First-principles data

La4Pd2Zn2BC in I4/mmm, -2.4% uniaxial strain along [100] by DFT-PBEsol → lowest optical phonon frequency at Γ (imaginary shown as negative) -35.31 1/cm
Ba2ZnTe2F2 in P-4m2, strained +2.25% in shear between [001] and [100] by DFT-r2SCAN → lowest optical phonon frequency at Γ (imaginary shown as negative) 62.59 1/cm, average high-frequency dielectric constant 5.201, long-wavelength refractive index n∞ averaged over polarisation directions 2.280
Ti2CSi in P63/mmc, +1% biaxial strain in the (0001) plane by PET-MAD-S 1.6 (machine-learned potential) → lowest optical phonon frequency at Γ (imaginary shown as negative) 121.5 1/cm
delafossite copper aluminum oxide in R-3m, (10-10) in-plane biaxial strain of +3%, no out-of-plane cell relaxation by DFT (LDA) → lowest optical phonon frequency at Γ (imaginary shown as negative) 163.3 1/cm, average high-frequency dielectric constant 5.648, long-wavelength refractive index n∞ averaged over polarisation directions 2.377 [experimental value: unstrained CuAlO2 (R-3m): electronic permittivity = 5.1 (single crystal, in the basal plane, fit to refractive-index dispersion from interference fringes)]
clinosafflorite (cobalt diarsenide), uniaxially strained by -0.5% along [010] by DFT-r2SCAN → lowest optical phonon frequency at Γ (imaginary shown as negative) 106.4 1/cm, orientation-averaged phonon thermal conductivity at room temperature 27.85 W m⁻¹ K⁻¹, directionally averaged lattice thermal conductivity at room temperature without isotope scattering 27.85 W m⁻¹ K⁻¹ [experimental value: unstrained CoAs2 (P21/c): thermal conductivity = 11.7 W/(m K) (polycrystal, 300 K, total thermal conductivity)]
Ga3AlPAs3 in Pmm2, -1.5% uniaxial strain along [010] by DFT-r2SCAN → lowest optical phonon frequency at Γ (imaginary shown as negative) 72.61 1/cm, average high-frequency dielectric constant 10.05, long-wavelength refractive index n∞ averaged over polarisation directions 3.170
MgAu2F8 in I422 by PET-MAD-S 1.6 (machine-learned potential) → lowest optical phonon frequency at Γ (imaginary shown as negative) 57.25 1/cm
BaMgAlSn2 in I-4m2 by PET-MAD-S 1.6 (machine-learned potential) → lowest optical phonon frequency at Γ (imaginary shown as negative) 48.23 1/cm
SrNi2Sb2 in P-3m1 by PET-OMat-S (machine-learned potential) → lowest optical phonon frequency at Γ (imaginary shown as negative) 50.10 1/cm
Mg3ZnSi2O8 in R-3m by PET-OMAD-S (machine-learned potential) → lowest optical phonon frequency at Γ (imaginary shown as negative) 138.6 1/cm, orientation-averaged phonon thermal conductivity at room temperature 12.44 W m⁻¹ K⁻¹, lattice thermal conductivity perpendicular to the c axis at room temperature 11.15 W m⁻¹ K⁻¹, phonon thermal conductivity along the c-axis at room temperature 15.02 W m⁻¹ K⁻¹, directionally averaged lattice thermal conductivity at room temperature without isotope scattering 12.81 W m⁻¹ K⁻¹
sodium bismuth titanate (NaBiTi2O6) in Pmm2 by DFT-PBEsol (remark: doubtful: it relaxed to a cell whose proportions differ from the given one's by over 8%) → lowest optical phonon frequency at Γ (imaginary shown as negative) 82.32 1/cm, average high-frequency dielectric constant 5.801, long-wavelength refractive index n∞ averaged over polarisation directions 2.409 [experimental value: NaBiTi2O6 (alloy, R3c): refractive index = 2.321 (film, transmission fringes)]
Cs3VO2S2 in Imm2 by PET-OMat-S (machine-learned potential) → lowest optical phonon frequency at Γ (imaginary shown as negative) 37.39 1/cm
magnesium sesquicarbide (Mg2C3) in C2/m, uniaxially strained by +1.2% along [001] by DFT (LDA) → lowest optical phonon frequency at Γ (imaginary shown as negative) 234.1 1/cm
MgNb2Ni3 in P4/mmm, -1.6% (001) biaxial strain by DFT-HSE06 → lowest optical phonon frequency at Γ (imaginary shown as negative) 97.01 1/cm
ordered Hf0.5Zr1.5Zn in P4mm, lattice fixed to that of HfZr3Cu2 by PET-OMat-S (machine-learned potential) → lowest optical phonon frequency at Γ (imaginary shown as negative) 78.71 1/cm
Ba2ZrSnO6 in Fm-3m, at 4.5 GPa by DFT-r2SCAN → lowest optical phonon frequency at Γ (imaginary shown as negative) 75.75 1/cm, average high-frequency dielectric constant 4.261, long-wavelength refractive index n∞ averaged over polarisation directions 2.064, birefringence (ne − no) 0.000
Mn7Al2 in P-3m1 by PET-OMat-S (machine-learned potential) → lowest optical phonon frequency at Γ (imaginary shown as negative) 129.5 1/cm
AgPCO in P2_1/m by HSE06+D3 → lowest optical phonon frequency at Γ (imaginary shown as negative) 24.81 1/cm
SrAg2Ga in R-3m, uniaxially strained by +0.8% along [1-100] by SevenNet-0 (machine-learned potential) → lowest optical phonon frequency at Γ (imaginary shown as negative) 54.11 1/cm
NbSeSI2 in P-1 by rVV10 → lowest optical phonon frequency at Γ (imaginary shown as negative) 53.92 1/cm
ThSi2-type yttrium disilicide, uniaxially strained by +3% along [100] by DFT-r2SCAN → lowest optical phonon frequency at Γ (imaginary shown as negative) 104.1 1/cm
titanium disilicide (TiSi2) in P6_422 by DFT-r2SCAN → lowest optical phonon frequency at Γ (imaginary shown as negative) 147.9 1/cm
Li3YSc2S3Te3 in P31m by DFT-r2SCAN → lowest optical phonon frequency at Γ (imaginary shown as negative) 68.43 1/cm
TaPt in P4/nmm, -1.5% (100) biaxial strain by DFT-PBEsol → lowest optical phonon frequency at Γ (imaginary shown as negative) 114.5 1/cm
Ba2MgBi2 in Cmc21 by DFT-PBEsol → lowest optical phonon frequency at Γ (imaginary shown as negative) 40.18 1/cm, orientation-averaged phonon thermal conductivity at room temperature 1.304 W m⁻¹ K⁻¹, directionally averaged lattice thermal conductivity at room temperature without isotope scattering 1.309 W m⁻¹ K⁻¹
AuBiOSe in Cmme by DFT (LDA) → lowest optical phonon frequency at Γ (imaginary shown as negative) 18.55 1/cm
ZrSc3Mo6Cr2 in R3m by DFT-PBEsol → lowest optical phonon frequency at Γ (imaginary shown as negative) 92.81 1/cm
Cd2Mn3SSe4 in R3m, on the lattice of Cd2Zn3SSe4 by DFT-r2SCAN → lowest optical phonon frequency at Γ (imaginary shown as negative) 19.82 1/cm
ZrTi3Si4 in Pm by SevenNet-l3i5 (machine-learned potential) → lowest optical phonon frequency at Γ (imaginary shown as negative) 143.7 1/cm
Mn2RhB2 in Cmmm, +3% shear strain between [010] and [001] by DFT-PBEsol → lowest optical phonon frequency at Γ (imaginary shown as negative) 135.3 1/cm
AgCuGa2O4 in P-6m2, -3.6% biaxial strain in the (0001) plane by DFT-HSE06 → lowest optical phonon frequency at Γ (imaginary shown as negative) 42.27 1/cm
Rb2AuCl in R3m by DFT-PBEsol → lowest optical phonon frequency at Γ (imaginary shown as negative) 51.17 1/cm, average high-frequency dielectric constant 3.207, long-wavelength refractive index n∞ averaged over polarisation directions 1.791, birefringence (ne − no) -0.062